Calculated properties

compound  space group  system  method  remark  result  measured
Hf₅Co₄Rh  P4/mmm  -  DFT-r2SCAN  -  log moment slope with log volume 1.50; hydrostatic bulk modulus 158 GPa  -
ordered Ba₀.₂₅Sr₀.₇₅O  Pm3̄m  -  DFT-r2SCAN  -  electrons per atom (filled shells, Ba 5p) 5.8; band centre from the valence band top (filled shells, Ba 5p) -10.40 eV; electrons per atom (filled shells, O 2p) 5.4; band centre from the valence band top (filled shells, O 2p) -1.30 eV  -
NH₄VO₃  Pbcm  -  r2SCAN+rVV10  -  hole mass (along a) 1.9 m_e; hole mass (along b) 4.2 m_e; hole mass (along c) 19 m_e  -
VIrPtZn  P4mm  -  DFT-r2SCAN  -  colour CIELAB (L*) 82; colour CIELAB (a*) 1; colour CIELAB (b*) 2; colour CIELAB (C*) 3  -
CuSO4  C2/c  at 600 K  DFT-r2SCAN  -  lattice thermal conductivity (a) 3.6 W/(m K); lattice thermal conductivity (b) 1.2 W/(m K); lattice thermal conductivity (c) 2.6 W/(m K)  -
TiH₂(112) (I4/mmm)/GeTe(100) (Fm3̄m) interface  -  -  r2SCAN+rVV10  this method failed a lab check: work of separation  work of separation 1.32 J/m²  -
SrZnAl₂S₅  Pna2₁  -  DFT-r2SCAN  -  theoretical least direct gap 3.74 eV  -
LiOsF₆  R3̄  -  DFT-r2SCAN  -  mean electron effective mass 22.00 electron masses  -
dibismuth tritelluride  R3m  -  r2SCAN and r2SCAN+rVV10  -  electronic permittivity 19.1; ionic permittivity 21.5; refractive index 4.37; birefringence 0.679; reflectance below the gap 0.393; electronic polarisability 36.3 Å³ per formula unit  Bi2Te3 (R-3m): electronic permittivity 85 (single crystal, in the basal plane, infrared optics), refractive index 9.2
Y₂ScIn  Imm2  -  DFT-r2SCAN  -  quadrupole coupling size (In) 38.8 MHz; highest NQR line (In) 5.92 MHz  -
Ra₂CaSeO₆  Fm3̄m  -  DFT-PBEsol  -  lowest optical phonon at the zone centre (negative if imaginary) 96.30 cm⁻¹; mean electronic relative permittivity 4.305; long-wavelength refractive index (mean over directions) 2.075; birefringence (extraordinary less ordinary index) 0.000  -
BaCa₂MnPHF₄  R3m  -  DFT-HSE06  -  theoretical band gap 1.96 eV  -